compound & space group & case & theory & remark & result & experiment \\
\hline
ZnMn$_{3}$O$_{7}$ & No. 148 & 300 K & r2SCAN+U & - & median MFP of heat-carrying phonons 180 nm; median speed of heat-carrying phonons 4.1 km/s; median phonon lifetime (heat-carrying modes) 31 ps & - \\
Ti$_{4}$Ag$_{3}$ & No. 139 & - & r2SCAN meta-GGA & - & volume 17 Å3/atom & - \\
FeNi$_{15}$Zn$_{4}$ & No. 123 & - & r2SCAN meta-GGA & - & 3d orbital population per Fe atom (occupied states) 6.6; normalized first moment of the occupied Fe 3d projected density of states about E$_{F}$ -3.54 eV; 3d orbital population per Ni atom (occupied states) 8.9; normalized first moment of the occupied Ni 3d projected density of states about E$_{F}$ -1.97 eV; 3d orbital population per Zn atom (occupied states) 10; normalized first moment of the occupied Zn 3d projected density of states about E$_{F}$ -7.27 eV & - \\
BaMgAuSn$_{2}$ & No. 119 & - & r2SCAN meta-GGA & - & mean ε2 over 800–2500 nm (interband only, no Drude term) 15 & - \\
β-Li$_{3}$PO$_{4}$ & - & - & r2SCAN meta-GGA & - & average on-site force constant of Li 81 N/m; average on-site force constant of P 1033 N/m; average on-site force constant of O 337 N/m & - \\
CuInTe$_{2}$ & No. 31 & - & SOGGA & doubtful: it includes the strain energy of another functional's geometry & enthalpy of formation -0.1 eV atom⁻¹ & CuInTe2 (I-42d): formation enthalpy -0.2775 eV/atom \\
Sc$_{2}$Mg$_{3}$Co & No. 123 & - & r2SCAN meta-GGA & - & volume 20 Å3/atom & - \\
Hf$_{2}$Pd$_{2}$Zn$_{3}$ & No. 12 & - & r2SCAN meta-GGA & - & bare Drude plasma energy 4.03 eV; smallest principal Drude plasma energy ħω_p 3.69 eV; lowest-energy plasmon 13.82 eV; plasmonic quality factor −ε$_{1}$/ε$_{2}$ at 633 nm 0.33; solar absorptance of an opaque sample 40 %; luminous transmittance T$_{lum}$ for a 10 nm thin film 30 % & - \\
Pb$_{3}$In$_{2}$Cl$_{8}$ & No. 12 & - & r2SCAN+rVV10 & - & conduction-band effective mass 0.56 m_e & - \\
Y$_{8}$PdTe$_{4}$Se$_{3}$ & No. 166 & - & r2SCAN+rVV10 & - & mean Bader charge on yttrium atoms 1.68 e; mean Bader charge on palladium atoms -2.56 e; mean Bader charge on tellurium atoms -1.48 e; mean Bader charge on selenium atoms -1.66 e & - \\
Ni(100)/MoO$_{3}$(100) stack & - & - & r2SCAN+rVV10 & this method failed a lab check: work of separation & interfacial work of separation 1.53 J m⁻² & - \\
Sc$_{6}$Ge$_{2}$As$_{3}$Te & No. 12 & - & r2SCAN meta-GGA & - & 4s orbital population per As atom (occupied states) 1.6; normalized first moment of the occupied As 4s projected density of states about E$_{F}$ -10.69 eV; 4p orbital population per As atom (occupied states) 4.1; normalized first moment of the occupied As 4p projected density of states about E$_{F}$ -2.57 eV; 5s orbital population per Te atom (occupied states) 1.7; normalized first moment of the occupied Te 5s projected density of states about E$_{F}$ -12.08 eV & - \\
KMo$_{2}$P$_{3}$O$_{14}$ & No. 4 & - & r2SCAN meta-GGA & - & hull distance 0.0 meV per atom; cohesive energy 5.36 eV atom⁻¹; theoretical density 3.02 g/cm3 & - \\
chalcopyrite AgGaS2 & I-42d & - & DFT (PBEsol) & - & cell parameter a 5.668 Å; lattice parameter c 10.58 Å; theoretical density 4.725 g/cm3; average distance from each atom to its closest neighbor 2.356 Å; Ag–neighbour distance averaged over the 4 closest atoms 2.501 Å & a = 5.757, c = 10.304 Å (X-ray diffraction), density 4.72 g/cm³ (chalcopyrite, X-ray) \\
LiScP$_{2}$O$_{7}$ & No. 4 & conduction electrons & HSE06 + spin-orbit coupling & - & Seebeck coefficient S at T = 900 K and doping concentration 1e+18 cm⁻³ -795 μV/K; Seebeck coefficient S at T = 900 K and doping concentration 1e+19 cm⁻³ -597 μV/K; Seebeck coefficient S at T = 900 K and doping concentration 1e+20 cm⁻³ -399 μV/K; Seebeck coefficient S at T = 900 K and doping concentration 1e+21 cm⁻³ -202 μV/K & - \\
Y2Ni2Si & C2/m & - & r2SCAN meta-GGA & - & density of states N(E) averaged over approximately E$_{F}$ ± 0.4 eV 0.650 states/eV per atom & - \\
Ba$_{2}$ZnSb$_{2}$ & No. 72 & $\mathrm{Li_{Zn}}$ & r2SCAN+rVV10 with HSE06 band edges & - & (0/-1) acceptor level above the valence band 0.02 eV; (0/-1) acceptor level below the conduction band 0.78 eV & - \\
BeBr$_{2}$ & No. 72 & conduction electrons & r2SCAN + spin-orbit coupling & - & Seebeck coefficient S at T = 300 K and doping concentration 1e+18 cm⁻³ -418 μV/K; Seebeck coefficient S at T = 300 K and doping concentration 1e+19 cm⁻³ -227 μV/K; Seebeck coefficient S at T = 300 K and doping concentration 1e+20 cm⁻³ -87 μV/K; Seebeck coefficient S at T = 300 K and doping concentration 1e+21 cm⁻³ -48 μV/K & - \\
C12H11Br2HgN3O2 & P-1 & - & r2SCAN+rVV10 & - & hull distance 263 meV per atom; cohesive energy 4.75 eV atom⁻¹; theoretical density 2.75 g/cm3; formation energy per atom including spin-orbit coupling -0.170 eV atom⁻¹ & - \\
amorphous Nb70Si30 & - & - & r2SCAN meta-GGA & a learned potential made the glass & mass per unit volume 7.21 g/cm3 & - \\
C$_{22}$H$_{20}$N$_{2}$O$_{8}$ & No. 2 & - & r2SCAN+rVV10 & - & B/G 2.13; v$_{l}$ 4.35 km/s; speed of sound (transverse waves) 2.33 km/s; Debye velocity 2.61 km/s; Θ$_{D}$ 373 K; minimum lattice thermal conductivity κ$_{min}$ 1.2 W/(m·K) & - \\
SrMg2Bi2 & I4/mmm & - & r2SCAN+rVV10 & - & enthalpy of formation -0.7 eV atom⁻¹ & - \\
IrRhCdGa & F-43m & - & HSE06 hybrid DFT & - & min. optical phonon freq. at Γ (imag. as negative) 150.2 cm-1 & - \\
In$_{4}$GaP$_{2}$Sb$_{3}$ & No. 160 & same cell size and shape as In$_{4}$GaAs$_{2}$Sb$_{3}$ & PET-OMat-S (machine-learned potential) & - & min. optical phonon freq. at Γ (imag. as negative) 27.33 cm-1 & - \\